At the PBEsol level, rock-salt MgSe (at 1.5 GPa) shows a compression modulus of 71 GPa. Experimentally, MgSe (Fm-3m) has a bulk modulus of 62.8 GPa (powder, energy-dispersive X-ray diffraction under pressure).
At the PET-OMat-S (machine-learned potential) level, InAl2Sb2As (I-4m2) shows a compression modulus of 49 GPa.
According to r2SCAN+rVV10, 4H-CdI2 (P63mc) has a compression modulus of 19 GPa. When CdI2 (phase not stated) is measured, the bulk modulus is 17.4 GPa.
At the PBEsol level, 3C-SiC (F-43m) (+3% biaxial strain in the (110) plane) shows a compression modulus of 180 GPa. Experimentally, unstrained SiC (β (3C), F-43m) has a bulk modulus of 211 GPa (298 K, from elastic constants).
According to r2SCAN+rVV10, La3O2NBr2 (P3m1, No. 156) has a compression modulus of 46 GPa.
At the LDA level, YKO2 (R-3m, No. 166) (lattice fixed to that of KLaO2) shows a compression modulus of 46 GPa.
According to PBEsol, Ni2Ga3 (P-3m1, No. 164) has a compression modulus of 144 GPa.
According to r2SCAN+rVV10, rock-salt LaSb (Fm-3m, No. 225) has a compression modulus of 57 GPa. In experiments on it, the bulk modulus is 71.5 GPa.